According to r²SCAN, Al8AgY2 in P4/mmm has a volume per atom of 19.0 Å³ per atom.
As measured, unstrained TaN (P-6m2) has a volume of 10.78 Å³/atom (diffraction). According to HSE06, theta-tantalum nitride (-2.4% isotropic strain within the (10-10) plane) has a volume per atom of 10.3 Å³ per atom.